crystal & symmetry & system & observed & functional & remark & result \\
\hline
Ag$_{3}$AuMg & C2/c, no. 15 & $\mathrm{Li_{Mg}}$, 1 in 6 & - & r²SCAN & - & DOS near E$_{F}$ (about ±0.4 eV) 0.254 states/eV per atom \\
2H-LiNbS$_{2}$ & P6$_{3}$/mmc, no. 194 & free holes & - & r2SCAN+SOC & The undoped crystal's own electrons and holes change the coefficient by 10 μV/K or more up to 10¹⁸ per cm³ at 900 K, and the second set's often at heavier doping and lower temperature too. Those values hang on the gap, and on giving electrons and holes the same relaxation time. r2SCAN usually makes a gap too narrow. HSE06 gives these bands a gap of 1.14 eV & peak thermoelectric power factor per relaxation time at 300 K for a thermopower magnitude of 100 μV/K or more 2.9 ×10¹⁰ W/(m K² s); peak thermoelectric power factor per relaxation time at 600 K for a thermopower magnitude of 100 μV/K or more 9.2 ×10¹⁰ W/(m K² s) \\
Sn4GeTe5 & R-3m & (11-20) surface, 4.4 Å film & - & HSE06 & doubtful: it includes the strain energy of another functional's geometry & surface formation energy 0.14 J/m2 \\
Br$_{4}$In$_{2}$V & Pbam, no. 55 & - & - & r2SCAN+U+rVV10 shifted to the HSE06 gap & - & calculated absorption onset relative to the band gap 0.51 eV; E$_{onset}$ (direct absorption, α = 10/μm) 2.82 eV; direct absorption coefficient at 589 nm 1.2 per μm; photovoltaic efficiency limit of a 0.5 μm film from direct optical transitions 14.6 % \\
NaRbS & P4$_{2}$/mmc, no. 131 & - & - & PET-OMAD-S (machine-learned potential) & - & wavenumber of the lowest-lying optical phonon at the Brillouin zone centre (negative if imaginary) -37.23 1/cm \\
Y5Ge3C & P63/mcm & Sn substituting for Ge, 16.7% Sn & - & r2SCAN+D3(BJ)-ATM & - & DOS near E$_{F}$ (about ±0.4 eV) 0.448 states/eV per atom \\
CaCoLa$_{2}$Sr & P4/mmm, no. 123 & - & - & r²SCAN & - & magnetization M 0.00 μB/atom \\
IrMgNaO$_{4}$ & Imma, no. 74 & - & - & r²SCAN & - & spin-orbit-corrected cohesive energy E$_{coh}$ 4.61 eV per atom \\
AuClF$_{2}$ & Pnna, no. 52 & - & - & r2SCAN+rVV10 & - & electron mass parallel to the c-axis 1.7 m0; b-axis electron effective mass 3.1 m0; electron effective mass m$_{e}$* along the a direction 4.2 m0 \\
Ru3Al2Si3 & P-1 & P on Si's site, site 2i at 0.46 0.58 0.65, in the growth that favours it most & - & r2SCAN with HSE06 band edges & further charges may be stable & formation energy with the Fermi level at midgap 1.04 eV \\
CoCu$_{2}$F$_{6}$ & Cc, no. 9 & - & - & r2SCAN+U & - & bulk modulus B 59 GPa \\
type-I clathrate germanium & - & - & - & HSE06 & - & calculated direct band gap 1.90 eV; calculated E$_{g}$^SOC 1.85 eV \\
CoMn$_{2}$Si & I4/mmm, no. 139 & - & - & r²SCAN & - & cobalt site moment 1.37 μ_B \\
CoRh$_{8}$ & I4/mmm, no. 139 & - & - & r²SCAN & - & C11 484 GPa; C12 119 GPa; C13 197 GPa; C33 407 GPa; C44 182 GPa; C66 105 GPa \\
CsPbScI6 & P312 & - & - & r2SCAN shifted to the HSE06 gap+SOC & - & refractive index perpendicular to the c axis at 589 nm 2.25; refractive index at 589 nm for light polarized along c 2.09 \\
Co$_{2}$Ni$_{3}$Pt$_{4}$ & C2/m, no. 12 & - & - & PBEsol & - & bulk modulus B 249 GPa \\
La$_{3}$Pd$_{4}$ & R$\bar{3}$, no. 148 & - & - & r²SCAN & - & C15 -3.9 GPa \\
AlB2-type zirconium diboride & - & - & shear modulus = 220 GPa (ceramic, >95% dense), Young's modulus = 500 GPa (ceramic, 298 K), C11 = 568 GPa (hexagonal), C66 = 255.4 GPa (single crystal, 300 K, rectangular parallelepiped resonance) & r²SCAN & - & orientation-averaged shear modulus G 237 GPa; polycrystalline Young's modulus E 537 GPa; C11 576 GPa; C66 260 GPa \\
Al$_{6}$Mg$_{9}$Na$_{8}$P$_{16}$Si & P1, no. 1 & - & - & r²SCAN & - & magnetization M 0.00 μB/atom \\
K2Y4Cu4S9 & C2/m & - & - & r2SCAN+SOC & - & energy separation of the spin-split valence bands 0.00 meV; spin-splitting parameter α of the valence band 0.00 eV Å; SOC-induced conduction-band spin splitting 0.00 meV; conduction-band spin-splitting coefficient α 0.00 eV Å \\
As$_{2}$CaPd$_{2}$ & I4/mmm, no. 139 & - & - & r²SCAN & - & real part of the dielectric constant at a wavelength of 633 nm -0.66; dielectric loss factor ε″ at 633 nm wavelength 14 \\
YHSe & P-6m2 & - & - & r²SCAN & signs depend on the cell's orientation & ionic Pockels tensor component r$_{22}$^ion 0.65 pm/V \\
BiCl$_{6}$CuK & C2, no. 5 & - & - & r2SCAN+rVV10 & - & NN Cu–Cl separation 2.30 Å; NN Bi–Cl separation 2.62 Å; NN K–Cl separation 3.09 Å \\
α-tellurium dioxide & P4$_{1}$2$_{1}$2, no. 92 & at 300 K & - & r²SCAN & - & third-order force as a percentage of the second-order force for classical thermal displacements 15; percentage contribution of four-phonon processes to the scattering of heat-carrying phonons 7; 100 × κ$_{C}$/(κ$_{P}$ + κ$_{C}$) 11 \\
AlCdSbTe & R3m, no. 160 & $\mathrm{Va_{Cd}}$, in the growth that favours it most & - & r2SCAN+rVV10 with HSE06 band edges & further charges may be stable & defect formation energy of the -1 charge state for E$_{F}$ at the valence band edge 1.91 eV; defect formation energy of the -2 charge state for E$_{F}$ at the valence band edge 2.71 eV \\
RbCa2Br5 & Immm & - & - & r2SCAN+SOC & - & energy separation of the spin-split valence bands 0.00 meV; spin-splitting parameter α of the valence band 0.00 eV Å; SOC-induced conduction-band spin splitting 0.00 meV; conduction-band spin-splitting coefficient α 0.00 eV Å \\
Ga$_{3}$Mg$_{2}$SiY$_{6}$ & I4mm, no. 107 & -2.4% biaxial strain in the (001) plane, other dimensions held & - & MACE-MPA-0 (machine-learned potential) & - & wavenumber of the lowest-lying optical phonon at the Brillouin zone centre (negative if imaginary) 69.19 1/cm \\
Cu$_{6}$GaSb & Pmm2, no. 25 & - & - & PET-OMat-S (machine-learned potential) & - & volume per atom 13.7 Å3/atom \\
Ni(111)/SrMoO$_{4}$(001) (scheelite type) stack & - & - & - & r2SCAN+rVV10 with HSE06 band edges & - & Schottky barrier height for electrons 1.04 eV \\
TiZn7 & Fm-3m & - & - & r²SCAN & - & rigidity modulus 34.2 GPa; Young's modulus E 91.9 GPa; Poisson's ratio ν 0.34; density ρ 7.17 g/cm3; bulk modulus B 96.9 GPa; Ranganathan–Ostoja-Starzewski anisotropy index 1.2 \\
interface between Nb$_{5}$Sb$_{4}$ and Si(110) & - & - & - & r2SCAN with HSE06 band edges & this method failed its lab check & Schottky barrier height for electrons 0.49 eV; Schottky barrier height for holes 0.63 eV \\
AgBr$_{4}$La & C2/m, no. 12 & - & - & r2SCAN+rVV10 & - & electron band mass 2.50 m0 \\